Computed values

MgCd2ZnSe4 (Pm), at 2 GPa | DFT (PBEsol) (remark: without LO-TO splitting) | highest Γ-point phonon frequency 291 cm^-1
Zr2CuSi2 (C2/m) | DFT (r2SCAN) | principal EFG component Vzz at the Cu site -1.82 ×10²¹ V/m² | Cu-site field-gradient asymmetry parameter 0.81 | modulus of the copper nuclear quadrupole coupling e²Qq/h 9.67 MHz | highest nuclear quadrupole resonance frequency of copper 5.33 MHz
Hf4CuC3 (P63/mmc) | DFT (r2SCAN) | N(EF) including spin-orbit coupling 0.36 per eV per atom | atomization energy per atom with SOC 7.16 eV/atom
Ag2GeS3 (Cmc21), hole transport | r2SCAN + SOC (remark: The undoped crystal's own electrons and holes change the coefficient by 10 μV/K or more up to 10¹⁸ per cm³ at 900 K, and the second set's often at heavier doping and lower temperature too. Those values hang on the gap, and on giving electrons and holes the same relaxation time. r2SCAN usually makes a gap too narrow. HSE06 gives these bands a gap of 1.62 eV) | Seebeck coefficient α for a doping density of 1e+18/cm³ at 300 K 561 μV K⁻¹ | Seebeck coefficient α for a doping density of 1e+19/cm³ at 300 K 364 μV K⁻¹ | Seebeck coefficient α for a doping density of 1e+20/cm³ at 300 K 174 μV K⁻¹ | Seebeck coefficient α for a doping density of 1e+21/cm³ at 300 K 55 μV K⁻¹
K2CuH2F8 (P21/c) | DFT (r2SCAN) | stiffness coefficient c11 39.7 GPa | stiffness coefficient c12 17.2 GPa | stiffness coefficient c13 13.4 GPa | stiffness coefficient c22 39.8 GPa | stiffness coefficient c23 8.7 GPa | stiffness coefficient c33 23.8 GPa
CdSb-type ZnAs | hybrid DFT (HSE06) | calculated band gap Eg 0.9 eV [experiment: band gap = 0.9 eV (diffuse reflectance)]
PdBr3 (C2/c) | hybrid DFT (HSE06) | calculated band gap Eg 1.0 eV
Li7Ti11O24 (C2/m) | DFT (r2SCAN) | magnetic moment per atom 0.0 Bohr magnetons per atom